DFT results

crystal & symmetry & case & functional & remark & result & experiment \\
\hline
GdLuO3 & Pnma & - & r2SCAN & - & NN Lu–O separation 2.18 angstrom; NN Gd–O separation 2.26 angstrom & - \\
Fe2BiCaO6 & I4mm & - & r2SCAN+U & - & principal EFG component Vzz at the Ca site 1.43 ×10²¹ V/m²; EFG asymmetry (Ca) 0.00; unsigned quadrupole coupling constant (QCC) of Ca 1.41 MHz; frequency of the uppermost Ca NQR line 0.303 MHz; principal EFG component Vzz at the Bi site -28.1 ×10²¹ V/m²; EFG asymmetry (Bi) 0.00 & - \\
CuAg3S2 & I41/a & - & r2SCAN+SOC & The undoped crystal's own electrons and holes change the coefficient by 10 μV/K or more up to 10¹⁸ per cm³ at 900 K, and the second set's often at heavier doping and lower temperature too. Those values hang on the gap, and on giving electrons and holes the same relaxation time. r2SCAN usually makes a gap too narrow. HSE06 gives these bands a gap of 1.94 eV & ratio of electrical conductivity to relaxation time at 900 K without doping 0.0050 ×10¹⁸ per Ω m s & - \\
PaNaN2 & R-3m & - & r2SCAN shifted to the HSE06 gap & - & refractive index for 589 nm light polarised normal to the c axis 2.66; refractive index along the c axis at 589 nm 2.21 & - \\
rhombohedral IrF3 (10-14)/cubic HfO2 (110) heterojunction & - & - & r2SCAN+rVV10 with HSE06 band edges & - & valence band offset Ev(IrF3) − Ev(HfO2) 1.30 eV; conduction band offset Ec(IrF3) − Ec(HfO2) -0.901 eV & - \\
ordered In0.25Ga0.75N & Cm & (010) surface & r2SCAN & - & specific surface energy 1.66 J m⁻² & - \\
MnTlP3O9 & Pnma & - & r2SCAN+U & - & electron m* (∥ a) 0.91 m_e; electron effective mass along the b axis 1.1 m_e; electron effective mass along [001] 14 m_e & - \\
GaIn2Sc9 & P4/mmm & - & r2SCAN & - & ρλ product along the least favorable axis 30.1 ×10⁻¹⁶ Ω m²; current spin polarisation P 35 % & - \\
RuCo2Si2 & I4/mmm & ε_biax = +1% in the (001) plane & HSE06 & - & average DOS within approximately ±0.2 eV of the Fermi level 0.558 states/eV per atom; E_strained − E_unstrained 1.914 meV/atom; average in-plane normal stress (+ tensile, − compressive) 2.503 GPa & - \\
L12 PbPd3 & - & - & r2SCAN & - & calculated SOC-corrected band gap 0.00 eV & - \\
NpK3S4 & P2/c & - & r2SCAN+rVV10 & - & NN Np–S separation 2.56 angstrom; NN K–S separation 3.03 angstrom & - \\
SmCuP2 & I4/mmm & - & r2SCAN+SOC & The undoped crystal's own electrons and holes change the coefficient by 10 μV/K or more up to 10²¹ per cm³ at 300 K, up to 10²¹ at 600 K and up to 10²¹ at 900 K, and the second set's often at heavier doping and lower temperature too. Those values, of which some even have their sign reversed, hang on the overlap, and on giving electrons and holes the same relaxation time. r2SCAN can close a real gap. In the DFT code and without spin-orbit coupling, HSE06 gives these bands no gap & ratio of electrical conductivity to relaxation time at 300 K without doping 520 ×10¹⁸ per Ω m s; ratio of electrical conductivity to relaxation time at 600 K without doping 510 ×10¹⁸ per Ω m s; ratio of electrical conductivity to relaxation time at 900 K without doping 490 ×10¹⁸ per Ω m s & - \\
CrHf6Sb2 & P-62m & - & r2SCAN+SOC & - & μ₀M_spin 0.15 T & - \\
NiPtRu4 & P3m1 & - & PET-OMat-S (machine-learned potential) & - & E_form 0.08 eV atom⁻¹ & - \\
AgBiS2 (silver bismuth sulfide) & R-3m & (01-12) surface, terminated by a half-occupied layer of S, with AgBi beneath, from the bulk band edges & HSE06 & - & E_vac − E_VBM 5.57 eV & - \\
Pd2Ni2La3Ge4 & Immm & - & r2SCAN & - & intensity reflection coefficient at 450 nm 42 %; intensity reflection coefficient at 550 nm 38 %; intensity reflection coefficient at 633 nm 40 %; intensity reflection coefficient at 650 nm 43 % & - \\
CsRb2CaF5 & Immm & - & r2SCAN shifted to the HSE06 gap & - & a-axis refractive index at 589 nm 1.46; index of refraction along b at a wavelength of 589 nm 1.45; refractive index along the c axis at 589 nm 1.46 & - \\
KTP-type rubidium titanyl phosphate & - & Nb substitutional on Ti (Nb_Ti), 4a position with (x, y, z) = (0.13, 0.5, 0.57) & r2SCAN with HSE06 band edges & - & E(+1/0) - E_VBM 3.98 eV; E_CBM - E(+1/0) 0.81 eV & - \\
Ba3Te2 & R-3m & - & r2SCAN+rVV10 & - & NN Ba–Te separation 3.48 angstrom & - \\
Mg4PbTe2SSe2 & Cm & - & PBEsol & - & E_form -0.94 eV atom⁻¹ & - \\
SnRu3Hf2 & P-3m1 & - & PET-OMat-S (machine-learned potential) & - & c44 106.2 GPa; ν_VRH 0.275; aggregate compressional wave velocity VP 5.056 km/s; transverse wave speed cT in a polycrystalline solid 2.819 km/s; Debye temperature derived from elastic moduli 364.7 K & - \\
Ag4Cu5 & I4/mmm & - & r2SCAN & - & g(EF) 0.29 per eV per atom & - \\
ordered In0.8Al0.2P0.2As0.8 & R3m & - & PET-OMat-S (machine-learned potential) & - & average volume per atom 27.7 Å^3/atom & - \\
Pb2NbO2(SeO3)2Cl & P21 & - & RPBE & it relaxed far from the starting structure & E_form -1.33 eV atom⁻¹ & - \\
Cr3MoC2 & P-3m1 & double counting: fixed, bands: r2scan, kelvin: 600 & r2SCAN+DMFT at 600 K with a fixed double counting, paramagnetic & - & DMFT bandgap Eg in the PM phase 0.0 eV; DMFT mass enhancement 1/Z 1.38; Sommerfeld constant per formula unit calculated within DMFT 15.2 mJ/(mol K²); maximum single-axis long-lived local moment of the paramagnetic phase from DMFT 0.35 Bohr magnetons; max. local √⟨m_z²⟩ (DMFT) 2.00 Bohr magnetons & - \\
InZn2Ca2 & C2/m & - & r2SCAN & - & E_form -0.37 eV atom⁻¹ & - \\
UB2C & Pmma & - & r2SCAN & - & mean net atomic charge of U from Bader analysis 1.81 e; mean net atomic charge of B from Bader analysis 0.26 e; mean net atomic charge of C from Bader analysis -2.34 e & - \\
AlAg2BS4 & I-4 & +1.5% biaxial strain parallel to (001), zero out-of-plane strain & PBEsol & - & lowest q = 0 optical phonon frequency ν_opt (minus sign if imaginary) 38.33 cm⁻¹; mean high-frequency relative permittivity 6.979; zero-frequency electronic refractive index (directional average) 2.642; birefringence (ne − no) -0.106 & - \\
B15PN16 & P63mc & - & HSE06+D3 & - & volumetric mass density 2.17 g/cm^3; energy above the lowest-energy combination of other phases 78 meV/atom & - \\
ScOBr on Cu2WS4 & - & - & r2SCAN+rVV10 with HSE06 band edges & this method failed a lab check: barrier for holes & valence band offset Ev(Cu2WS4) − Ev(ScOBr) 1.73 eV & - \\
InBeTlF4 & P21/m & - & r2SCAN & - & principal EFG component Vzz at the Tl site -3.64 ×10²¹ V/m²; EFG asymmetry (Tl) 0.55; principal EFG component Vzz at the Be site -0.043 ×10²¹ V/m²; EFG asymmetry (Be) 0.63; unsigned quadrupole coupling constant (QCC) of Be 0.055 MHz; frequency of the uppermost Be NQR line 0.029 MHz & - \\
δ-titanium hydride & - & +1% uniaxial deformation along [110] & r2SCAN & - & average volume per atom 7.1 Å^3/atom & unstrained TiH2 (Fm-3m): volume 7.42 Å³/atom (diffraction) \\